ThAg₂ [#191] by DFT-PBEsol → product λ⟨ω²⟩ of EPC constant and mean square phonon frequency 28 meV², logarithmically averaged phonon energy ħω_log 8.2 meV
CoRh₂Ir₂ [#139] by DFT-r2SCAN → V/N 13 Å3/atom
Tl₂TeBr₆ [#128] by DFT-PBE → V/N 36 Å3/atom; vs observed: volume = 33.10 Å³/atom (diffraction)
Cs₂Ta₃ReO₁₂ [#160] by at 0 K, r2SCAN → largest linear electro-optic coefficient at constant strain 39.93 pm/V, clamped (n³r)_max 425.9 pm/V, largest clamped electro-optic figure of merit n³r/ε with ε along the field 8.20 pm/V
WSi₂P₄ [#194] by r2SCAN+rVV10 with independent particles and HSE06's gap, at long wavelengths → independent-particle birefringence Δn in the long-wavelength limit 0.637, n(0) (IPA) 3.69
RbLuHfO₄ [#10] by r2SCAN+rVV10 → frequency of the lowest Γ-point optical mode 43 1/cm, highest optical phonon frequency for q → 0 including the nonanalytic term 612 1/cm
K₂TeI₄ [#123] by DFT-r2SCAN → volumetric mass density 3.69 g/cm³, E_hull (compound itself excluded from the hull) 39 meV atom⁻¹, cohesive energy E_c 2.29 eV/atom
RbK2Au3As2 [R-3m] by DFT-HSE06 → theoretical minimum vertical gap between the valence and conduction bands 1.44 eV